Computed values

With HSE06+D3, of the electrons alone, at long wavelengths, we obtain for molybdenum diselenide [P6_3/mmc, No. 194] a linear birefringence of 1.112 and a refractive index n of 3.650. In experiments on MoSe2 (P63/mmc), the size of the birefringence is 1.44 (layered, uniaxial, at 1550 nm, optically negative, spectroscopic ellipsometry) and the refractive index is 4.22.
With DFT (LDA), we obtain for BaAlGeH [P3m1, No. 156] a cell volume per atom of 20.2 A^3/atom. In the lab, it shows a volume of 21.32 Å³/atom (300 K, diffraction).
With DFT (r2SCAN), we obtain for dimanganese boride [P6_222, No. 180] a total magnetic moment per atom of 0.00 Bohr magnetons per atom.
Calculations on indium(III) phosphide (-1% (111) biaxial strain) with GW (G₀W₀@PBE) yield a computed band gap of 1.33 eV. Experiment gives unstrained InP (F-43m) a band gap of 1.35 eV (300 K).
Calculations on CsGaO2 [Cm, No. 8] with DFT (r2SCAN) yield a total magnetic moment per atom of 0.00 Bohr magnetons per atom.
Calculations on KLaSn2O6 [P4/mmm, No. 123] with MACE-MPA-0 (machine-learned potential) yield a lowest q = 0 optical phonon frequency ν_opt (minus sign if imaginary) of 48.62 1/cm.
With DFT (r2SCAN), we obtain for CsNaO [P21/c] a computed direct band gap of 2.08 eV.
Calculations on ordered In0.75Ga0.25Te [I-42m, No. 121] with HSE03 yield a computed band gap of 0.00 eV.